{"compound": "Au5ZnIn", "space_group": "#63", "method": "r2SCAN", "calculated energy gap [eV]": 0.00}
{"compound": "AcCd3P3", "space_group": "#194", "method": "r2SCAN+rVV10", "formation energy per atom [eV atom⁻¹]": -0.64}
{"compound": "SrW2O6", "space_group": "#123", "method": "r2SCAN", "formation energy per atom [eV atom⁻¹]": -2.58}
{"compound": "InGaZnO4", "space_group": "#10", "system": "complex formed by a Li-on-Zn substitution and a Sn-on-In substitution, an ordered alloy", "method": "PBE0", "(2+/+) thermodynamic transition level above the valence band edge [eV]": 0.48, "(+/0) thermodynamic transition level above the valence band edge [eV]": 0.58}
{"compound": "Zn2PBr", "space_group": "#122", "method": "HSE06", "remark": "doubtful", "hole effective mass m_h* harmonically averaged over directions [m₀]": 0.755}
{"compound": "La2Co3Al9", "space_group": "#63", "method": "r2SCAN", "bulk elastic modulus [GPa]": 107}
{"compound": "SrCuAlTe3", "space_group": "#11", "method": "r2SCAN+rVV10", "Cu–Cu nearest-neighbor distance [angstrom]": 2.55, "shortest Cu–Te bond length [angstrom]": 2.61, "shortest Al–Te bond length [angstrom]": 2.73, "shortest Sr–Te bond length [angstrom]": 3.34}
{"compound": "LiScSiO4", "space_group": "#62", "method": "HSE06", "calculated energy gap [eV]": 6.65}
{"compound": "C10H7Cl2NO", "space_group": "#2", "method": "r2SCAN+rVV10", "elastic tensor component C45 [GPa]": -0.1, "elastic tensor component C46 [GPa]": -0.3, "elastic tensor component C56 [GPa]": 1.3}
{"compound": "Y4Ru3", "space_group": "#217", "method": "r2SCAN", "density of electronic states at ε_F [per eV per atom]": 0.48}
{"compound": "AgMn3Sn2S8", "space_group": "R3m", "method": "r2SCAN", "remark": "metallic, and in good metals electrons carry most of the heat", "ratio of bulk modulus to shear modulus": 3.92, "longitudinal speed of sound [km/s]": 4.62, "transverse sound velocity [km/s]": 2.02, "average speed of sound [km/s]": 2.28, "θ_Debye [K]": 245, "amorphous limit of the lattice thermal conductivity [W/(m·K)]": 0.63}
{"compound": "AlTi2O5", "space_group": "#63", "method": "r2SCAN+U", "energy above the hull (EAH) [meV per atom]": 37, "crystal density [g/cm^3]": 3.86}
{"compound": "MnPtCo2", "space_group": "#123", "method": "PBEsol", "crystal density [g/cm^3]": 13.16, "mean NN distance [angstrom]": 2.536, "lattice constant a [angstrom]": 3.610, "lattice parameter c [angstrom]": 3.562, "Co-site bond length averaged over the 12 nearest neighbours [angstrom]": 2.541}
{"compound": "Na2UO2(P2O7)", "space_group": "Pna21", "method": "r2SCAN", "2p orbital population per O atom (occupied states)": 4.8, "mean energy of the filled oxygen 2p states measured from the valence band edge [eV]": -2.53}
{"compound": "HfGe2(001) (Cmcm) grown on InF3(01-12) (R-3c)", "method": "r2SCAN+rVV10", "closest atomic contact across the interface [angstrom]": 1.95, "interfacial dipole shift [eV]": -0.973}
{"compound": "V2IrC", "space_group": "#166", "method": "r2SCAN", "real part of the dielectric function at 633 nm": -4.6, "imaginary part of the dielectric function at 633 nm": 33}
{"compound": "TlCaI3", "space_group": "Cmcm", "method": "a hybrid's calculation of manganese's light (HSE06 ΔSCF on r2SCAN+U's structure, scaled to measurement)", "Mn²⁺ photoluminescence (PL) energy [eV]": 2.07}
{"compound": "Ag2BeSiS4", "space_group": "#82", "system": "Si-on-S antisite defect, in the growth that favours it most", "method": "r2SCAN with HSE06 band edges", "remark": "further charges may be stable", "charge-state +4 formation energy (E_F at the VB maximum) [eV]": 2.99, "charge-state +3 formation energy (E_F at the VB maximum) [eV]": 3.12, "charge-state +2 formation energy (E_F at the VB maximum) [eV]": 3.24, "charge-state +1 formation energy (E_F at the VB maximum) [eV]": 3.30, "charge-state 0 formation energy (E_F at the VB maximum) [eV]": 4.23, "charge-state -1 formation energy (E_F at the VB maximum) [eV]": 6.02}
{"compound": "MgVF6", "space_group": "#2", "method": "r2SCAN+U", "rms vibrational amplitude of Mg in the b direction at 298 K [angstrom]": 0.096, "298 K rms displacement ⟨u_c²⟩^(1/2) of magnesium atoms [angstrom]": 0.088, "298 K rms displacement ⟨u_c²⟩^(1/2) of vanadium atoms [angstrom]": 0.078}
{"compound": "La5PdGe2", "space_group": "#55", "method": "r2SCAN", "density of electronic states at ε_F [per eV per atom]": 0.63}
{"compound": "Zn3BeSe4", "space_group": "#215", "system": "Zn self-interstitial, in the growth that favours it most", "method": "r2SCAN with HSE06 band edges", "remark": "further charges may be stable", "charge-state -1 formation energy (E_F at the VB maximum) [eV]": 6.57, "charge-state -2 formation energy (E_F at the VB maximum) [eV]": 9.46}
{"compound": "IrCuAl2", "space_group": "#67", "system": "(0 1 0) slab, top layer IrAl, then CuAl and, on the other side, top layer CuAl, then IrAl", "method": "r2SCAN", "mean specific surface energy [J/m2]": 2.13, "mean direction-averaged surface stress (tensile positive) [N/m]": 3.0}
{"compound": "GdLu2H3O3", "space_group": "#44", "method": "an estimate of Ce³⁺'s light (PBEsol ΔSCF and a learned potential's force constants)", "Ce(III) luminescence Stokes shift (est.) [eV]": 0.23, "estimated spectral width of each of the two luminescence bands of trivalent cerium at 300 K [meV]": 265}
{"compound": "Ba8AsN4", "space_group": "#12", "method": "r2SCAN+rVV10", "elastic tensor component C44 [GPa]": 3.7, "elastic tensor component C55 [GPa]": 8.2, "elastic tensor component C66 [GPa]": 8.2, "elastic tensor component C15 [GPa]": -1.0, "elastic tensor component C25 [GPa]": 1.1, "elastic tensor component C35 [GPa]": 2.6}